DFT results

Task: estimate the r2SCAN result for Ca4Cu3Zn in Pmm2.
Answer: ħω_p 4.3 eV, Fermi velocity v_F (rms) 0.54 ×10⁶ m/s, logarithmic moment ω_ln of the Eliashberg function 12 meV, ħω̄_2 15 meV, product λ⟨ω²⟩ of electron-phonon coupling strength and mean-square phonon energy 58 meV² and phonon energy at which the cumulative electron-phonon coupling λ(ω) reaches half its total 13 meV

In the lab, GaP (F-43m) shows a bulk modulus of 87.5 GPa (zinc blende, single crystal, single-crystal XRD in diamond anvil cell).
Task: estimate the r2SCAN result for GaP.
Answer: K_0 87 GPa

Task: estimate the HISS result for VSeBr in P2₁/m, monoclinic.
Answer: theoretical band gap 1.30 eV

Task: estimate the PBEsol result for MoSiSb in P4/nmm.
Answer: softest optical mode frequency at q = 0 (negative if unstable) 105.7 cm⁻¹